First-principles data

rhombohedral Ba$_{2}$Ni$_{9}$B$_{6}$ [R$\bar{3}$c] by r²SCAN → volume 12.2 Å³/atom; vs observed: volume = 12.41 Å³/atom (diffraction)
Ti4C3O [R-3m] by r²SCAN → volume 10.1 Å³/atom